First-principles data

Compound; Symmetry; Case; Functional; Remark; Result; experimental value
trigonal F₆KNaRu; P3̄1c, trigonal; -; DFT (r2SCAN); -; site-resolved magnetic moment (Ru) 1.19 μB; -
SrSc2HfO6; R-3; -; DFT (r2SCAN); -; "density 4.970 g/cm³; mean distance to the closest neighbouring atom 2.110 angstrom; lattice parameter a 5.460 angstrom; c 17.55 angstrom; average of the 6 shortest interatomic distances from the Sr site 2.553 angstrom"; -
rhombohedral B₄CCl₆O; R3m, rhombohedral; at 1.5 GPa; rev-vdW-DF2; -; volume 19 A^3/atom; B4CCl6O (R3m) at ambient pressure: volume 22.69 Å³/atom (292 K, diffraction)
cubic AlGeRe₆; Pm3̄, cubic; -; MACE-MPA-0 (machine-learned potential); -; lowest zone-center optical phonon frequency (negative if imaginary) -62.55 cm⁻¹; -
orthorhombic C₁₈H₁₀N₂S₂; Pmn2₁, orthorhombic; -; r²SCAN+rVV10; -; E_f 0.1 eV atom⁻¹; -
a-Hf₁₅.₃Zr₁₁.₇La₈.₅Mg₄.₈O₃₅.₈N₂₃.₉; -; -; r²SCAN+rVV10; a learned potential made the glass; "mean Born effective charge of hafnium 4.53 e; mean Born effective charge of lanthanum 4.23 e; mean Born effective charge of magnesium 2.16 e; mean Born effective charge of nitrogen -3.23 e; mean Born effective charge of oxygen -2.63 e; mean Born effective charge of zirconium 4.72 e"; -
monoclinic ordered SrTe₀.₇₅S₀.₂₅; P2/c, monoclinic; -; r²SCAN and r²SCAN+rVV10; -; highest polar LO phonon frequency 214 cm⁻¹; -
SrAgZn; Imm2; -; DFT (r2SCAN); -; volume 25 A^3/atom; -
orthorhombic CsF₆MgTi; Imma, orthorhombic; -; r²SCAN+U shifted to the HSE06 gap; -; "absorption threshold for vertical transitions at α = 1 μm⁻¹ 5.34 eV; theoretical energy difference ΔE (absorption onset minus band gap) 2.11 eV; absorption threshold for vertical transitions at α = 10 μm⁻¹ 8.09 eV; direct absorption coefficient at 589 nm 0.00 per μm; ideal PCE at 0.5 μm absorber thickness (direct transitions only) 0.2 %"; -
C6H10F6N2Si; P2/c; -; r²SCAN+rVV10; -; "per-atom electron population of the occupied N(2p) states 3.9; occupied N 2p band centre relative to the VBM -7.21 eV; per-atom electron population of the occupied H(1s) states 0.5; occupied H 1s band centre relative to the VBM -6.15 eV; per-atom electron population of the occupied Si(3p) states 0.6; occupied Si 3p band centre relative to the VBM -5.47 eV"; -
YScAu6; Pmm2; -; DFT (r2SCAN); -; Fermi-level density of states g(EF) in the presence of SOC 0.38 per eV per atom; -
cubic AlCoRhZn; F4̄3m, cubic; (110) surface plane, 8.2 Å film; DFT (r2SCAN); -; workfunction 4.7 eV; -
SrPdSb; P63/mmc; (11-20) surface, 4.5 Å film; DFT (r2SCAN); -; workfunction 4.0 eV; -
tetragonal Ba₂PbO₄ (001) on top of tetragonal BiOCl (001); -; -; r²SCAN+rVV10 with HSE06 band edges; -; "barrier height for holes going from Ba₂PbO₄ to BiOCl 2.75 eV; barrier height for electrons going from BiOCl to Ba₂PbO₄ 1.79 eV"; -
trigonal In₃Ni₂; P3̄m1, trigonal; -; DFT (r2SCAN); -; "vibrational Helmholtz energy A_vib at 50 K 25 meV/atom; vibrational Helmholtz energy A_vib at 100 K 20 meV/atom; vibrational Helmholtz energy A_vib at 200 K -2 meV/atom; vibrational Helmholtz energy A_vib at 298 K -36 meV/atom; vibrational Helmholtz energy A_vib at 600 K -183 meV/atom; vibrational Helmholtz energy A_vib at 1000 K -438 meV/atom"; -
rhombohedral Ag₂BaGa₄Pd; R3̄m, rhombohedral; -; DFT (r2SCAN); -; "Ag–Ga nearest-neighbor distance 2.65 angstrom; Pd–Ga nearest-neighbor distance 2.68 angstrom; Ba–Ga nearest-neighbor distance 3.40 angstrom"; -
orthorhombic vanadium monotelluride (VTe); Cmcm, orthorhombic; -2% biaxial strain in the (001) plane; PBEsol+U; -; magnetization M 0.0 μB/atom; -
orthorhombic Al₆Fe₈GaIn; Fmmm, orthorhombic; spins ferromagnetic; BEEF-vdW; -; "density of states within about 0.4 eV of the Fermi energy 1.122 states/eV per atom; spin polarization P close to the Fermi level -62.72 %; largest atomic spin magnetic moment 0.850 μB"; -
Zr4N3; C2/m; -; DFT (r2SCAN); -; elastic tensor component C46 -1.7 GPa; -
orthorhombic GaLaN₂; Pbca, orthorhombic; -; DFT (r2SCAN); -; volume 15 A^3/atom; -
tetragonal CuAl₂ (110) on top of monoclinic As₂Te₃ (100); -; -; r²SCAN+rVV10 with HSE06 band edges; this method failed a lab check: a barrier's change between two metals on one substrate; "electron Schottky barrier 0.21 eV; hole Schottky barrier 0.46 eV"; -
BaNd2CoS5; I4/mcm; -; DFT (r2SCAN); -; "centroid of the Ba-projected phonon DOS 74 cm⁻¹; centroid of the Nd-projected phonon DOS 108 cm⁻¹; centroid of the Co-projected phonon DOS 186 cm⁻¹; centroid of the S-projected phonon DOS 214 cm⁻¹"; -
Ga6Te2Se3S; Cm; sheet, 2 layers; PET-OMAD-S+D3(BJ) (machine-learned potential); -; energy of cleavage 0.5 J/m2; -
triclinic C₈H₁₈Cu₃N₁₂O₆S₂; P1̄, triclinic; (101̄) surface plane, terminated by N over CuHO; r²SCAN+rVV10; -; Δz of surface N (positive away from the slab center) -0.47 angstrom; -
monoclinic Ba₂S₄Ti; P2₁/m, monoclinic; valence-band holes; HSE06 + spin-orbit coupling; -; "Seebeck coefficient at 600 K and a carrier concentration of 1e+18 cm⁻³ 706 uV/K; Seebeck coefficient at 600 K and a carrier concentration of 1e+19 cm⁻³ 507 uV/K; Seebeck coefficient at 600 K and a carrier concentration of 1e+20 cm⁻³ 309 uV/K; Seebeck coefficient at 600 K and a carrier concentration of 1e+21 cm⁻³ 114 uV/K"; -
trigonal Cd₂Hg₃MgTe₆; P3m1, trigonal; -; DFT-PBEsol; -; K0 40 GPa; -
monoclinic C₈H₈Ag₂N₆O₇S; Cc, monoclinic; -; r²SCAN+rVV10; -; volume 11 A^3/atom; -
yttrium gallium garnet (Y₃Ga₅O₁₂); -; -; DFT (r2SCAN); -; "modulus of elasticity in shear 90.0 GPa; elastic modulus 230 GPa; Poisson ratio 0.28; density 5.79 g/cm³; K 176 GPa; universal anisotropy 0.01"; shear modulus 92 GPa (garnet, single crystal, average from measured elastic constants, Brillouin scattering), Young's modulus 235 GPa (garnet, single crystal, average from measured elastic constants, Brillouin scattering), Poisson's ratio 0.28 (garnet, single crystal, average from measured elastic constants, Brillouin scattering), density 5.794 g/cm³ (cubic), bulk modulus 175 GPa (garnet, single crystal, from measured elastic constants, Brillouin scattering)
rhombohedral Al₃Ga₄Sb₇; R3, rhombohedral; germanium substituting for gallium (Ge_Ga) (site 2 of 2), 1 in 8; SOGGA; -; energy of substitution 1.0 eV; -
ZrSe2; R-3m; -; r²SCAN+rVV10; -; "single-layer electron affinity 5.15 eV; monolayer thickness t (top to bottom atomic plane) 3.13 angstrom; strain ε of the layer when freed from the bulk 0.0 %; bulk interlayer spacing 6.35 angstrom; d_min (interlayer, atom to atom) 3.89 angstrom"; -
rhombohedral Ca₂HgS₄Zn; R3m, rhombohedral; -; DFT-PBEsol; -; electron band mass 0.18 m0; -
Zr2Au6In; C2/m; -; DFT (r2SCAN); -; "per-atom electron population of the occupied Zr(4d) states 3.1; zirconium 4d band centre (filled states only, Fermi level at zero) -3.01 eV; per-atom electron population of the occupied Au(5d) states 9.6; gold 5d band centre (filled states only, Fermi level at zero) -5.21 eV; per-atom electron population of the occupied In(5s) states 1.3; indium 5s band centre (filled states only, Fermi level at zero) -6.56 eV"; -